Simulation summary

Cl8 Na1 Rb2 U1 in P2/m, #10
functional: r²SCAN+U
density of states effective mass for electrons: 12 m_e
effective density of states in the conduction band at room temperature: 1e+21 cm⁻³
separation between the lowest conduction band and the next one of the same spin: 0.00 eV
separation between the spin-up and spin-down conduction band minima: 0.45 eV
valence-band hole effective mass: 13 m_e
valence-band density-of-states effective mass: 14 m_e

alpha-phosphorus(V) nitride in C2/c, #15, temp. 300 K
functional: r²SCAN
κL: 9.2 W/(m·K)
κL (isotopically pure): 9.3 W/(m·K)
polycrystalline lattice thermal conductivity (100 nm grain size): 7.3 W/(m·K)
phonon thermal diffusivity: 5.1 mm²/s
CV: 1.82 MJ/(m³ K)
heat-capacity-weighted anharmonic linewidth (% of frequency): 1.7

As3 Ga5 Se3 in Pmm2, #25, fluorine atom occupying a selenium lattice site (F_Se), site multiplicity 1, Wyckoff letter b, coordinates 0, 0.5, 0.76
functional: r²SCAN+rVV10 with HSE06 band edges
transition level ε(1+/1-) measured from the VBM: 1.11 eV
transition level ε(1+/1-) measured down from the CBM: 0.36 eV

copper zinc silicon selenide in Pmn2_1, #31
functional: r²SCAN
calculated density: 5.27 g/cm³
ΔE vs. competing phases: 4 meV atom⁻¹
E_coh: 3.49 eV atom⁻¹
observed: density 5.25 g/cm³ (orthorhombic wurtz-stannite, calculated from X-ray cell)

Ag1 Pd1 Zr4 in Cmmm, #65
functional: SevenNet-l3i5 (machine-learned potential)
lowest zone-center optical phonon frequency (negative if imaginary): 54.62 cm-1

Cu1 Ga1 Hf1 Pt1 in F-43m, #216
functional: r²SCAN
Hf 5d partial density of states at the Fermi level per eV per Hf atom: 0.56
Pt 5d partial density of states at the Fermi level per eV per Pt atom: 0.18
Cu 3d partial density of states at the Fermi level per eV per Cu atom: 0.12
Ga 4s partial density of states at the Fermi level per eV per Ga atom: 0.013
Ga 4p partial density of states at the Fermi level per eV per Ga atom: 0.20

BiIn2GaS6 in P21/m, Ga vacancy
functional: r²SCAN+rVV10 with HSE06 band edges
remark: further charges may be stable
zero-phonon line (ZPL) for hole capture at q = -3: 1.42 eV
relaxation energy for hole capture in charge state -3: 0.34 eV
mean phonon energy ħω for hole capture at q = -3: 29 meV
Huang–Rhys factor (lower bound) for hole capture in the -3 charge state: 11.8
classical NMP hole-capture barrier (initial charge state -3): 0.86 eV
emission peak energy for radiative hole capture in charge state -3: 1.08 eV

Fe1 Ir2 Ni1 in I-4m2, #119, (100) facet, 7.3 Å thick film
functional: SevenNet-l3i5 (machine-learned potential)
specific surface energy: 2.33 J/m²

Cl5 Ni1 Tl2 in P4/mmm, #123
functional: r²SCAN+U+rVV10
mh (∥ ab): 1.1 m_e
hole effective mass along the c axis: 4.5 m_e

Ga5Al7 in C2/m
functional: r²SCAN
N(EF): 0.36 per eV per atom

F6 In1 Tl3 in Fm-3m, #225
functional: r²SCAN
me*: 0.72 m_e

thallium tetrafluoroaluminate in C2/c, #15
functional: r²SCAN
mean atomic volume: 13.6 Å^3/atom
observed: TlAlF4 (P4/mmm): volume 13.87 Å³/atom (diffraction)

Ga3 La1 O7 Sr1 in Cmm2, #35
functional: r²SCAN
mean atomic volume: 14.4 Å^3/atom

Ba1 Ni9 Sc2 in R-3m, #166
functional: r²SCAN
logarithmic volume derivative of the magnetic moment: 2.81
K: 133 GPa

Ag2 S3 Si1 in Cmc2_1, #36, conduction electrons
functional: r²SCAN+SOC
(S²σ/τ)_max at room temperature: 2.1 ×10¹⁰ W/(m K² s)
(S²σ/τ)_max at T = 600 K: 5.7 ×10¹⁰ W/(m K² s)
(S²σ/τ)_max at T = 900 K: 10 ×10¹⁰ W/(m K² s)

Zn/SiGe(001) interface
functional: r²SCAN
interface energy E_int: 0.82 J/m²